Calculations on Sr₂In₃Ga₅ (space group P-4m2) with r2SCAN yield an average volume per atom of 24 Å³ per atom.

With r²SCAN+rVV10, we obtain for Sr₄SnTe₅ (space group I4/mmm) an average volume per atom of 36 Å³ per atom.

Experiment gives EuPO4 (P21/c) a volume of 11.57 Å³/atom (diffraction). With PBE, we obtain for EuPO₄ (space group P2₁/c) an average volume per atom of 12 Å³ per atom.

Calculations on MgPb₄S₃Se₂ (space group R3m) with HSE12 yield an average volume per atom of 33 Å³ per atom.

With EAM (force field), we obtain for WMo₃ (space group Immm) an average volume per atom of 16 Å³ per atom.

Calculations on Mg₂YCu₂ (space group I4/mmm) with r2SCAN yield an average volume per atom of 19 Å³ per atom.

Experimentally, ZnGeN2 (Pna21) has a volume of 11.40 Å³/atom (diffraction). Calculations on ZnGeN₂ (space group R-3m) with r2SCAN yield an average volume per atom of 10 Å³ per atom.

Calculations on Hf6Zn5In (space group Immm) with r2SCAN yield an average volume per atom of 18 Å³ per atom.

Calculations on Ta₄AuC₂S (space group P-6m2) with LDA yield an average volume per atom of 14 Å³ per atom.

With r2SCAN, we obtain for WNb (space group R-3m) an average volume per atom of 17 Å³ per atom.

Calculations on VRhCoZn (space group I-4m2) (pressure: 20 GPa) with PBEsol yield an average volume per atom of 11 Å³ per atom.

Experimentally, unstrained Ti (P63/mmc) has a volume of 17.66 Å³/atom (diffraction). Calculations on α-Ti (space group P6₃/mmc) ((11-20) in-plane biaxial strain of +0.5%) with spline MEAM (force field) yield an average volume per atom of 17 Å³ per atom.